{"formula": "delafossite PtCoO2", "case": "+4.5% biaxial strain parallel to (0001), zero out-of-plane strain", "xc": "DFT (PBEsol)", "remark": "doubtful", "resistivity at 300 K [μΩ cm]": 6, "expt.": "unstrained PtCoO2 (R-3m): resistivity = 1.82 μΩ cm (in the basal plane, 295 K, ion-beam-patterned bars)"}
{"formula": "SrLaCoO4", "sg": "#12", "case": "double counting: following, kelvin: 600", "xc": "PBEsol+DMFT at 600 K, paramagnetic", "paramagnet's largest lasting local moment along one axis by DMFT [μB]": 3.6, "largest instantaneous local moment along one axis by DMFT [μB]": 3.66}
{"formula": "half-Heusler TiNiGe", "xc": "WC", "hole mass (harmonic mean over directions) [m_e]": 0.874}
{"formula": "LiTcO3", "sg": "#161", "xc": "DFT (PBEsol)", "magnetic moment [μB/atom]": 0.0}
{"formula": "B1 BaTe", "xc": "r2SCAN meta-GGA", "theoretical band gap [eV]": 2.0}
{"formula": "VH2", "sg": "#225", "case": "using the NbH2 cell parameters", "xc": "DFT-LDA", "density of states within about 0.2 eV of the Fermi level [states/eV per atom]": 0.631, "mean Fermi velocity [10⁵ m/s]": 2.745, "largest spin moment on one atom [μB]": 0.000}
{"formula": "CsNO2", "sg": "#8", "xc": "r²SCAN+rVV10", "density [g/cm³]": 3.31, "cohesive energy [eV/atom]": 3.84, "expt.": "CsNO2 (cubic, Pm-3m): density = 3.5 g/cm³"}
{"formula": "TiMoN", "sg": "#156", "xc": "PW91", "density of states within about 0.2 eV of the Fermi level [states/eV per atom]": 0.404, "mean Fermi velocity [10⁵ m/s]": 4.897}